Computed values

[r2SCAN] Mo6C2H (P-31m): density = 9.20 g/cm³, energy above competing phases = 77 meV/atom, cohesive energy = 5.74 eV/atom, states at Fermi level = 0.54 per eV per atom
[PBE] Ca5As3 (I4/mcm): energy of formation = -1.06 eV per atom
[r2SCAN] FeCoNi (Imm2): largest atomic moment = 2.91 μB, magnetisation = 1.87 T, size of the spin polarisation at Fermi level = 65 %, lead of parallel spins over the best other order = 107 meV per magnetic atom [observed: FeCoNi (Fm-3m): saturation magnetisation 1.316 T (polycrystal)]
[PBE] Np3Pd2As2Te (R-3m): density = 10.65 g/cm³, energy above competing phases = 2 meV/atom, cohesive energy = 4.54 eV/atom, states at Fermi level = 1.38 per eV per atom
[r²SCAN+rVV10] Hf2CS2 (P-3m1): density = 8.03 g/cm³, energy above competing phases = 114 meV/atom, cohesive energy = 6.87 eV/atom, states at Fermi level = 0.17 per eV per atom
[PET-OMAD-S (machine-learned potential)] CaF2-type nickel disilicide, at 4 GPa: volume = 12.8 Å³ per atom [observed: NiSi2 (Fm-3m) at ambient pressure: volume 13.17 Å³/atom (diffraction)]
[PBEsol] TlAgTe (Pnma): volume = 26.8 Å³ per atom [observed: volume 27.63 Å³/atom (diffraction)]
[r²SCAN+U] Cs2InCrCl6 (Cmmm): density = 3.56 g/cm³, energy above competing phases = 21 meV/atom